[r2SCAN+rVV10 with HSE06 band edges] monolayer ZrSe3 on NiAl(110) (remark: the sheet didn't stay whole; this method failed a lab check: a barrier's change between two contacts, against spectra): n-type barrier height = 0.209 eV, p-type barrier height = 1.02 eV
[r²SCAN] CaTiTeO6 (space group P312): highest LO frequency of the IR-active modes = 747 cm⁻¹
[r²SCAN] Zn3AuAg (space group Cmcm, orthorhombic): dNN(Zn–Zn) = 2.43 Å, NN Au–Zn separation = 2.54 Å, dNN(Ag–Ag) = 2.88 Å
[r2SCAN+rVV10] KMnP2Se7 (space group P1): V/N = 26.6 Å^3/atom
[r2SCAN with HSE06 band edges] calcium nitride fluoride (Ca2NF) (space group Fd-3m, cubic), C substituting for N (remark: further charges may be stable): zero-phonon line energy E_ZPL for capture of a hole by the defect with charge -1 = 2.10 eV, reorganization energy for hole capture by the q = -1 defect = 0.84 eV, average phonon energy ⟨ħω⟩ for hole trapping at a defect of charge -1 = 40 meV, lower-bound Huang-Rhys factor for capture of a hole by the defect with charge -1 = 21.2, ΔEb (classical, nonradiative hole capture, q = -1) = 0.47 eV, luminescence peak if a centre of charge -1 captures a hole radiatively = 1.26 eV
[r²SCAN] chalcopyrite lithium selenoindate: average electron effective mass = 0.25 m₀
[HSE06] C20H20Cl4CuN14 (space group P-1): largest sphere-integrated Cu moment magnitude = 0.67 μ_B
[r²SCAN] IrNa2K2O4 (space group P2_1/c, monoclinic), (10-2) slab, terminated by K over Na: energy of filled surface states above the top of the valence band = 0.11 eV, mean in-plane tensile surface stress = 0.1 N/m
[r2SCAN+rVV10] corundum-type Ga2O3(0001)–Cu(001) interface (remark: this method failed a lab check: a work of adhesion's change between two substrates): ideal work of separation = 1.43 J/m^2, W_adh (upper limit 2 × metal surface energy) = 1.43 J/m^2, contact angle (CA) = 107 degrees
[G₀W₀@r2SCAN (with r2SCAN's spin-orbit coupling added)] Al2Ga4O9 (space group P-3c1, trigonal): calculated minimum direct band gap (G0W0+SOC) = 6.59 eV, calculated minimum direct gap minus fundamental gap from G0W0 with spin-orbit coupling = 0.16 eV
[MACE-MPA-0 (machine-learned potential)] RhLiNa2Cl6 (space group R3, rhombohedral): incompressibility = 18 GPa
[r²SCAN] WCrSi4 (space group P4/mmm): D(EF) with spin-orbit interaction = 0.06 per eV per atom, cohesion energy calculated with SO coupling = 5.20 eV atom⁻¹
[r²SCAN] Cu3K3As2 (space group R-3m, rhombohedral), 300 K: phononic part of the thermal conductivity for heat flow along the crystallographic a axis = 0.68 W/(m K), κph ∥ b = 0.68 W/(m K), κL,c = 0.62 W/(m K)
[r²SCAN] PmLiGeO4 (space group Pbcn, orthorhombic) (remark: 4f levels left out): distance to the convex hull = 0.0 meV per atom, volumetric mass density = 5.91 g/cm3
[PBE0] corundum (aluminum(III) oxide), C–Cu complex (C_O–Cu_i) (remark: the host may rearrange around C_O–Cu_i(+3); a level of C_O–Cu_i may be missing): (+/3+) charge transition level above the VBM = 2.80 eV
[r2SCAN+U] RhNiCuO4 (space group Imma, orthorhombic): Vzz at the Cu nucleus = -15.7 ×10²¹ V/m², η of the EFG at Cu = 0.05, absolute value of eQV_zz/h at the copper nucleus = 83.5 MHz, highest zero-field quadrupole resonance frequency of the Cu nuclei = 41.8 MHz, Vzz at the Ni nucleus = 0.84 ×10²¹ V/m², η of the EFG at Ni = 0.34
[HISS] Cu4AgRh (space group P4/mmm, tetragonal): near-Fermi-level density of states (DOS, window half-width ≈ 0.2 eV) = 0.395 states/eV per atom
[r²SCAN] Ti2Zr3Si3 (space group P6_3/mcm, hexagonal): volume dependence of the magnetic moment, ∂ln m/∂ln V = 3.83, B = 138 GPa
[HSE06 + SOC] Ba4Zr3S10 (space group I4/mmm), electrons: S at carrier concentration 1e+18 cm⁻³ and T = 300 K = -436 μV K⁻¹, S at carrier concentration 1e+19 cm⁻³ and T = 300 K = -240 μV K⁻¹, S at carrier concentration 1e+20 cm⁻³ and T = 300 K = -65 μV K⁻¹
[r²SCAN] RuAsTe (space group P2_1/c, monoclinic), 300 K: third-order anharmonic force in classically sampled thermal configurations as a percent of the harmonic force = 11, four-phonon share of heat-carrying phonon scattering in per cent = 3, percentage contribution of tunneling to thermal conductivity = 0.00
[r²SCAN] TaVW3 (space group Cmcm): mean Bader basin volume V_Bader of Ta = 14.4 Å^3, mean Bader basin volume V_Bader of V = 10.4 Å^3, mean Bader basin volume V_Bader of W = 17.9 Å^3
[r2SCAN+U+rVV10] SnNiF4 (space group C2, monoclinic) (remark: has imaginary modes; without LO-TO splitting): ω_max(Γ) = 530 cm⁻¹
[r²SCAN] InZnCa4 (space group C2/c, monoclinic): Ca 3d contribution to N(EF) in states per eV per Ca atom = 0.42, Zn 3d contribution to N(EF) in states per eV per Zn atom = 0.005, In 5s contribution to N(EF) in states per eV per In atom = 0.013, In 5p contribution to N(EF) in states per eV per In atom = 0.53
[r²SCAN] beta-trisilicon tetranitride (space group P6_3/m, hexagonal): wavenumber of the most intense Raman band = 209 cm⁻¹, percent area of the most intense Raman band = 30, Raman efficiency of the strongest peak = 12 ×10⁻⁹ per cm per sr, total Raman scattering efficiency = 40 ×10⁻⁹ per cm per sr, isotropic average of the electronic dielectric tensor = 4.00 [observed: electronic permittivity = 4]
[HSE06 + SOC] cadmium orthoborate (Cd3(BO3)2) (space group Pnnm, orthorhombic), p-type carriers: maximum power factor divided by relaxation time at 300 K = 6.5 ×10¹⁰ W/(m K² s), maximum power factor divided by relaxation time at 600 K = 18 ×10¹⁰ W/(m K² s), maximum power factor divided by relaxation time at 900 K = 28 ×10¹⁰ W/(m K² s)
[r2SCAN+rVV10] Fm-3m Al(111) on P3121 GaAsO4(01-12) (remark: this method failed a lab check: work of separation): ideal work of separation = 1.31 J/m^2
[PBEsol+DMFT at 600 K] LaNb8O14 (space group Pbam): minimum of the magnetic-ion character at the VBM and at the CBM (DMFT, 0 if gapless or if the gap is set by a wide band) = 0.00 %
[r²SCAN] GdScO3 (space group Imma): energy separation to the next valence band of the same spin = 0.35 eV
[r²SCAN] beryllium ammonium phosphate (NH4BePO4) (space group Pna2_1, orthorhombic), (100) slab, terminated by half a layer of H over half a layer of N2H4O2, half a layer of H and Be: mean in-plane tensile surface stress = 0.4 N/m
[GGA-PBEsol] Ta2PbBaO6 (space group P4/mmm, tetragonal), +2% isotropic strain within the (001) plane: V/N = 13.8 Å^3/atom
[HSE06] AlSc2N3 (space group I4/mmm, tetragonal), external pressure of 3 GPa: V/N = 10.3 Å^3/atom
[r²SCAN] Ni3CuSe8 (space group C2/m, monoclinic): Vzz at the Cu nucleus = 0.67 ×10²¹ V/m², η of the EFG at Cu = 0.63, absolute value of eQV_zz/h at the copper nucleus = 3.55 MHz, highest zero-field quadrupole resonance frequency of the Cu nuclei = 1.89 MHz